Computed values

PET-OMat-S (machine-learned potential) run on LiCuS (P63/mmc, No. 194) finished: lowest optical phonon frequency at Γ (imaginary shown as negative) = 43.21 cm⁻¹
MACE-MPA-0 (machine-learned potential) run on TaRhCoZn (I-4m2, No. 119), at a pressure of 10 GPa finished: lowest optical phonon frequency at Γ (imaginary shown as negative) = 133.1 cm⁻¹
r2SCAN meta-GGA run on ScIn2AlN4 (R-3m, No. 166), at a pressure of 2 GPa finished: lowest optical phonon frequency at Γ (imaginary shown as negative) = 97.41 cm⁻¹, average lattice thermal conductivity at 300 K = 7.500 W m⁻¹ K⁻¹, phonon thermal conductivity κph in the plane normal to c at 300 K = 8.013 W m⁻¹ K⁻¹, lattice thermal conductivity in the c direction at 300 K = 6.474 W m⁻¹ K⁻¹, average lattice thermal conductivity of the isotopically pure crystal at 300 K = 7.506 W m⁻¹ K⁻¹
DFT (PBEsol) run on KSrCO3F (P-6m2, No. 187), under biaxial strain of -1% in the (0001) plane finished: lowest optical phonon frequency at Γ (imaginary shown as negative) = 70.67 cm⁻¹
r2SCAN meta-GGA run on Pt2Ge (P63/mmc) finished: lowest optical phonon frequency at Γ (imaginary shown as negative) = -126.7 cm⁻¹
r2SCAN meta-GGA run on Sr6ZrO8 (Fm-3m, No. 225) finished: lowest optical phonon frequency at Γ (imaginary shown as negative) = 70.01 cm⁻¹, average lattice thermal conductivity at 300 K = 4.995 W m⁻¹ K⁻¹, average lattice thermal conductivity of the isotopically pure crystal at 300 K = 5.009 W m⁻¹ K⁻¹
HSE06 hybrid DFT run on HfTa2WO10 (P4mm), +1.8% shear strain between [110] and [001] finished: lowest optical phonon frequency at Γ (imaginary shown as negative) = 50.75 cm⁻¹
PET-OMat-S (machine-learned potential) run on Mg3ZnSe2Te2 (R3m, No. 160) finished: lowest optical phonon frequency at Γ (imaginary shown as negative) = 31.37 cm⁻¹
GAM run on CdHg2ZnTe4 (P-4m2, No. 115), under biaxial strain of +2% in the (110) plane (remark: doubtful: differences from other cells or methods may come from unequal k-meshes, smearings or other settings) finished: lowest optical phonon frequency at Γ (imaginary shown as negative) = 21.25 cm⁻¹
r²SCAN+D3(BJ) run on 1T-VSe2, [0001] axis strained by +2%, remaining dimensions unchanged finished: lowest optical phonon frequency at Γ (imaginary shown as negative) = 122.0 cm⁻¹
DFT (PBEsol) run on K2HgSnSe4 (I-42m, No. 121), under biaxial strain of +1.5% in the (001) plane finished: lowest optical phonon frequency at Γ (imaginary shown as negative) = 36.41 cm⁻¹
DFT (PBEsol) run on Be2Zn2STe3 (Pm, No. 6) finished: lowest optical phonon frequency at Γ (imaginary shown as negative) = 50.50 cm⁻¹
optB88-vdW run on CuAg2Al (I4/mmm, No. 139), with the lattice vectors of CuAg2In finished: lowest optical phonon frequency at Γ (imaginary shown as negative) = 43.08 cm⁻¹
HISS+SOC run on BaCu2Se2 (P-3m1, No. 164) finished: lowest optical phonon frequency at Γ (imaginary shown as negative) = 47.19 cm⁻¹
DFT (PBEsol) run on chalcopyrite CuGaSe2, under biaxial strain of +1.5% in the (110) plane finished: lowest optical phonon frequency at Γ (imaginary shown as negative) = 65.04 cm⁻¹
r2SCAN meta-GGA run on chalcopyrite LiInSe2 finished: lowest optical phonon frequency at Γ (imaginary shown as negative) = 65.16 cm⁻¹, average lattice thermal conductivity at 300 K = 6.864 W m⁻¹ K⁻¹, phonon thermal conductivity κph in the plane normal to c at 300 K = 6.237 W m⁻¹ K⁻¹, lattice thermal conductivity in the c direction at 300 K = 8.120 W m⁻¹ K⁻¹, average lattice thermal conductivity of the isotopically pure crystal at 300 K = 7.031 W m⁻¹ K⁻¹ [experiment: LiInSe2 (Pna21): thermal conductivity 4.9 W/(m K) (295 K)]
r²SCAN+D3(BJ) run on Hf2ZrSnSe8 (P3m1, No. 156), applied [11-20]–[0001] shear of +2.4% finished: lowest optical phonon frequency at Γ (imaginary shown as negative) = 13.12 cm⁻¹
r2SCAN meta-GGA run on ZnIn3AsTe4 (P1), on the lattice of ZnIn3AsSe4 finished: lowest optical phonon frequency at Γ (imaginary shown as negative) = 57.19 cm⁻¹, mean high-frequency relative permittivity = 10.24, static refractive index n(0) averaged over directions = 3.200
r2SCAN meta-GGA run on NiCuSb2 (P-3m1, No. 164), under biaxial strain of -1% in the (11-20) plane finished: lowest optical phonon frequency at Γ (imaginary shown as negative) = 111.1 cm⁻¹
DFT (PBEsol) run on CSi7 (Pmm2, No. 25) finished: lowest optical phonon frequency at Γ (imaginary shown as negative) = 122.4 cm⁻¹
SevenNet-l3i5 (machine-learned potential) run on IrCu3Al3 (R3m, No. 160) finished: lowest optical phonon frequency at Γ (imaginary shown as negative) = 51.94 cm⁻¹
PET-OMat-S (machine-learned potential) run on Mo6GaSb (Pm-3, No. 200) finished: lowest optical phonon frequency at Γ (imaginary shown as negative) = 123.5 cm⁻¹
DFT (PBEsol) run on CsIrSe2 (P63/mmc, No. 194), with the lattice vectors of CsIrS2 finished: lowest optical phonon frequency at Γ (imaginary shown as negative) = 45.42 cm⁻¹, mean high-frequency relative permittivity = 11.34, static refractive index n(0) averaged over directions = 3.367
DFT (PBEsol) run on CdHgS2 (I-42d), +0.5% biaxial strain in the (100) plane finished: lowest optical phonon frequency at Γ (imaginary shown as negative) = 31.52 cm⁻¹
DFT (PBEsol) run on AuInAg2 (P4/mmm, No. 123) finished: lowest optical phonon frequency at Γ (imaginary shown as negative) = 66.82 cm⁻¹
DFT-LDA run on 2H-CrS2 (P63/mmc, No. 194), applied [11-20]–[0001] shear of +5.4% finished: lowest optical phonon frequency at Γ (imaginary shown as negative) = 14.25 cm⁻¹
MACE-MPA-0 (machine-learned potential) run on ZnPt2In (Pmm2, No. 25), +1% biaxial strain parallel to (010), zero out-of-plane strain finished: lowest optical phonon frequency at Γ (imaginary shown as negative) = 33.95 cm⁻¹
r2SCAN meta-GGA run on MnNi2Al (Fm-3m) finished: lowest optical phonon frequency at Γ (imaginary shown as negative) = 191.5 cm⁻¹
PET-OMat-S+D3(BJ) (machine-learned potential) run on InGa3Sb4 (P-43m, No. 215) finished: lowest optical phonon frequency at Γ (imaginary shown as negative) = 37.06 cm⁻¹, average lattice thermal conductivity at 300 K = 11.78 W m⁻¹ K⁻¹, average lattice thermal conductivity of the isotopically pure crystal at 300 K = 11.89 W m⁻¹ K⁻¹
DFT (PBEsol) run on RbAg3Te2 (P-3m1), -0.8% biaxial strain in the (0001) plane finished: lowest optical phonon frequency at Γ (imaginary shown as negative) = 36.07 cm⁻¹, mean high-frequency relative permittivity = 6.139, static refractive index n(0) averaged over directions = 2.478, signed birefringence (nε − nω) = -0.189
HSE06 hybrid DFT run on Y2Cu2Ga (Cmmm) finished: lowest optical phonon frequency at Γ (imaginary shown as negative) = 82.14 cm⁻¹
DFT (PBEsol) run on cubic ThO2, at a pressure of 9 GPa finished: lowest optical phonon frequency at Γ (imaginary shown as negative) = 316.6 cm⁻¹, average lattice thermal conductivity at 300 K = 30.97 W m⁻¹ K⁻¹, average lattice thermal conductivity of the isotopically pure crystal at 300 K = 31.01 W m⁻¹ K⁻¹ [experiment: ThO2 (Fm-3m) at ambient pressure: thermal conductivity 10.4 W/(m K) (ceramic, 298 K, typical value)]